GGA-PBEsol gives MnP-type nickel monosilicide [Pnma] a volume of 11.8 A^3/atom. In experiments on it, the volume is 12.09 Å³/atom (diffraction).
r²SCAN predicts that AgIn2NiPd2 [P3m1] (biaxial ε∥ = +2%, (11-20) plane) has a volume of 16.6 A^3/atom.
GGA-PBEsol predicts that CsLaS2 [R3m] has a volume of 31.6 A^3/atom.
r²SCAN predicts that Co6MnSn3Zr2 [Immm] has a volume of 14.7 A^3/atom.
r2SCAN+SOC predicts that Sn2Cu [C2/c] has a volume of 22.0 A^3/atom.
r²SCAN predicts that LaPtGe2 [Immm] has a volume of 20.9 A^3/atom.
r²SCAN gives Ac2Ba3N6Pu [C2/m] a volume of 20.1 A^3/atom.
GGA-PBEsol predicts that V2FeGa [Ama2] has a volume of 12.2 A^3/atom.
HSE gives Ca6ZrS8 [Fm-3m] a volume of 24.2 A^3/atom.
r²SCAN gives Ag4Sn [I4/m] a volume of 18.5 A^3/atom.
r²SCAN predicts that Al3Cu5 [Cmmm] has a volume of 12.5 A^3/atom.
CHGNet 0.3.0 (machine-learned potential) gives HP-bismuth(III) oxide (biaxial ε∥ = -0.8%, (10-10) plane) a volume of 16.7 A^3/atom. Experimentally, unstrained Bi2O3 (P-421c) has a volume of 16.91 Å³/atom (diffraction).
PET-OMat-S (machine-learned potential) predicts that Cr8Al3C [P422] has a volume of 12.0 A^3/atom.
r²SCAN gives As2FeHf6 [P-62m] a volume of 18.8 A^3/atom.
r²SCAN predicts that O6RuSr3 [P2_1/c] has a volume of 14.6 A^3/atom.
r²SCAN gives Na4LiIO6 [C2/m] a volume of 11.7 A^3/atom.